{"compound": "B2 nickel monoaluminide", "method": "r2SCAN", "average volume per atom [Å³/atom]": 11.8, "experiment": "volume 11.96 Å³/atom (diffraction)"}
{"compound": "yttrium phosphate (YPO4)", "space_group": "I4_1/a, no. 88", "method": "DD-r2SCANH with spin-orbit coupling", "computed band-gap energy [eV]": 8.96, "experiment": "YPO4 (I41/amd): band gap 8.1 eV"}